compound	space group	case	measured	theory	remark	result
rhombohedral PrAlO<sub>3</sub>	-	-	-	DFT (r2SCAN)	4f levels left out	computed least direct gap 4.58 eV
BaGeSe2	C2/c	-	-	hybrid DFT (HSE06)	-	computed least direct gap 2.24 eV; computed band gap with spin-orbit coupling 2.16 eV
BaSrMo<sub>2</sub>O<sub>6</sub>	I4/mmm	-	-	hybrid DFT (HSE06)	-	computed least direct gap 1.00 eV
TlHgCl<sub>3</sub>	Pnma	-	band gap = 2.74 eV (single crystal, 292 K, optical absorption edge)	BLYP	it relaxed far from the starting structure	computed least direct gap 2.70 eV
Fr<sub>5</sub>IBr<sub>4</sub>	Immm	-	-	r2SCAN+rVV10	-	computed least direct gap 3.91 eV; computed band gap with spin-orbit coupling 3.67 eV; computed least direct gap with spin-orbit coupling 3.71 eV
CdAsP	I2<sub>1</sub>2<sub>1</sub>2<sub>1</sub>	-	-	hybrid DFT (HSE06)	-	computed least direct gap 1.76 eV; computed band gap with spin-orbit coupling 1.15 eV
Ba3Tb2P4S16	Pbcn	on the r2SCAN structure	-	r2SCANh	4f levels left out	computed least direct gap 3.37 eV
Ba8V7O22	C2/m	-	-	hybrid DFT (HSE06)	-	computed least direct gap 2.18 eV
Pb3ZrTi2O9	Cm	-	-	GW (G0W0 from r2SCAN)	-	computed least direct gap 4.47 eV; quasiparticle weight at valence top 0.77; quasiparticle weight at conduction bottom 0.75; computed band gap with spin-orbit coupling 3.80 eV; computed least direct gap with spin-orbit coupling 4.32 eV
Ca3PbTe4	Pm-3m	-	-	hybrid DFT (HSE06)	-	computed least direct gap 1.62 eV
AsP<sub>3</sub>	R3	-	-	hybrid DFT (HSE06)	-	computed least direct gap 2.09 eV; density 3.42 g/cm³
weissbergite (TlSbS<sub>2</sub>)	-	geometry from r2SCAN plus rVV10 nonlocal correlation	smallest direct gap = 1.69 eV (300 K, reflectivity)	r2SCANh	-	computed least direct gap 2.00 eV
K<sub>2</sub>PdH<sub>6</sub>	Fm-3m	-	-	hybrid DFT (HSE06)	-	computed least direct gap 4.54 eV; computed band gap with spin-orbit coupling 4.35 eV
Mg5VO6	P-3m1	-	-	hybrid DFT (HSE06)	-	computed least direct gap 3.43 eV
Na<sub>2</sub>CaI<sub>4</sub>	Cmmm	-	-	hybrid DFT (HSE06)	-	computed least direct gap 4.96 eV; computed band gap with spin-orbit coupling 4.60 eV
RbNaBi<sub>2</sub>O<sub>4</sub>	C2	-	-	hybrid DFT (HSE06)	-	computed least direct gap 3.11 eV; computed band gap with spin-orbit coupling 2.98 eV; computed least direct gap with spin-orbit coupling 3.00 eV